Simulation summary

## B2 RuAl (Pm-3m, No. 221), at 5 GPa
PET-OMAD-S (machine-learned potential) results
volume per atom: 12.9 Å³ per atom
expt.: RuAl (Pm-3m) at ambient pressure: volume = 13.39 Å³/atom (diffraction)

## Zr₂TiC₃ (P-3m1, No. 164)
DFT-PBE results
formation energy from the elements: -0.86 eV/atom

## LiFeF₃ (Fddd, No. 70)
r2SCAN+U results
magnetic moment: 0.00 μB per atom

## Sc₂GaN₃ (I4/mmm, No. 139)
DFT-PBEsol results
ρ_calc: 5.233 g/cm^3
mean nearest-neighbour (NN) spacing: 2.151 Å
length of lattice vector a: 3.122 Å
c lattice constant: 13.13 Å
average distance from the Ga site to its 6 nearest neighbors: 2.190 Å

## ReO3-type FeF₃ (Pm-3m, No. 221)
DFT-r2SCAN results
ρ_calc: 3.30 g/cm^3
decomposition energy ΔE_d (compound minus competing phases): 7 meV per atom
energy of cohesion: 4.44 eV/atom
expt.: FeF3 (R-3c): density = 3.52 g/cm³ (293 K), cohesive energy = 4.25 eV per atom (heats of formation)

## Cs₃W₅S₁₀F₃ (P-1, No. 2)
r2SCAN+rVV10 results
ρ_calc: 6.34 g/cm^3
energy of cohesion: 5.15 eV/atom

## T2-MgAl₂C₂
DFT-r2SCAN results
length of lattice vector a: 3.370 Å
c lattice constant: 5.773 Å
ρ_calc: 2.993 g/cm^3
mean nearest-neighbour (NN) spacing: 2.099 Å
expt.: a = 3.368 Å

## AgBiS₂ (R-3m, No. 166)
r2SCAN+rVV10 results
electron effective mass m*: 0.27 mₑ

## BaPo (F-43m, No. 216)
HSEsol results
theoretical smallest direct band-gap energy E_g,dir: 3.10 eV
ρ_calc: 4.68 g/cm^3
decomposition energy ΔE_d (compound minus competing phases): 341 meV per atom
expt.: BaPo (halite type, Fm-3m): density = 6.3 g/cm³

## GdCo₄B₄ (P4₂/nmc, No. 137)
a learned potential, quasi-harmonic to first order, on a structure that the potential relaxed and DFT didn't results
MLIP-predicted CLTE at T = 300 K, averaged over the three axes: 6.9 10⁻⁶/K
average coefficient of linear thermal expansion between 300 and 1000 K from a machine-learned interatomic potential: 8.3 10⁻⁶/K
Grüneisen parameter γ at 300 K (MLIP): 1.36
thermal pressure coefficient at 300 K from a machine-learning potential: 4.53 MPa/K
linear thermal expansion coefficient along the a axis at 300 K from a machine-learning potential: 7.1 10⁻⁶/K
α_b (300 K, MLIP): 7.1 10⁻⁶/K

## lambda-MnO₂
r2SCAN+U results
ρ_calc: 4.40 g/cm^3
decomposition energy ΔE_d (compound minus competing phases): 67 meV per atom
expt.: MnO2 (phase not stated): density = 4.83 g/cm³ (293 K)

## rutile-type SiO₂, -2.4% strain applied along the [110] axis
PET-OMAD-S (machine-learned potential) results
strain energy: 8.441 meV per atom
σ (uniaxial, tension positive): -14.95 GPa

## LiAlS2 (Pna21)
DFT-PBE results
bulk modulus K: 45 GPa

## CeAgSi₂ (Cmcm, No. 63)
DFT-PBE results
ρ_calc: 6.49 g/cm^3
decomposition energy ΔE_d (compound minus competing phases): -5 meV per atom
energy of cohesion: 4.51 eV/atom
density of states at the Fermi level: 1.22 per eV per atom

## D022 VAl₃
DFT (LDA) results
mean density of states in a window of roughly ±0.2 eV centred on E_F: 0.211 states/eV per atom
mean magnitude of the group velocity on the Fermi surface: 2.151 10⁵ m/s

## Si with 45% Ge, doped with 10^19.87 cm⁻³ B, grown at 900 °C with 10^0 bar of hydrogen, annealed at 625 °C
HSE (25% exact exchange in Si, 33% in Ge) defect energies in mass action results
remark: an upper limit
log10(compensating charge concentration [cm^-3]): 12

## LiNi3C (Pm-3m)
DFT-PBE results
formation energy from the elements: -0.06 eV/atom

## YNiSb (F-43m, No. 216)
DFT-PBEsol results
volume per atom: 20.5 Å³ per atom
expt.: volume = 20.96 Å³/atom (diffraction)

## BaAlO(BO3) (C2/c)
DFT-r2SCAN results
area-weighted mean surface energy from the Wulff construction: 0.49 J/m2
area fraction of the dominant facet family in the Wulff shape: 45 %
Wulff shape flatness: 1.59
Wadell sphericity of the Wulff polyhedron: 0.74
energy of formation of a 5 nm nanocrystal: -3.031 eV/atom

## α-Zr (P6₃/mmc, No. 194)
AM05 results
theoretical E_g: 0.00 eV
expt.: band gap = 0 eV (a metal, no gap)

## K₂Mg(CO₃)₂ (R-3m, No. 166)
DFT-HSE06 results
theoretical smallest direct band-gap energy E_g,dir: 6.24 eV
ρ_calc: 2.74 g/cm^3
decomposition energy ΔE_d (compound minus competing phases): -5 meV per atom
expt.: density = 2.671 g/cm³ (single crystal)

## CmF₄ (Imma, No. 74)
DFT-r2SCAN results
ρ_calc: 7.15 g/cm^3
energy of cohesion: 4.88 eV/atom

## Tl3Fe2Mo2O13 (Cm)
r2SCAN+U results
theoretical E_g: 0.62 eV

## PtS₂, two-dimensional crystal
DFT-PBE results
electron affinity χ: 4.59 eV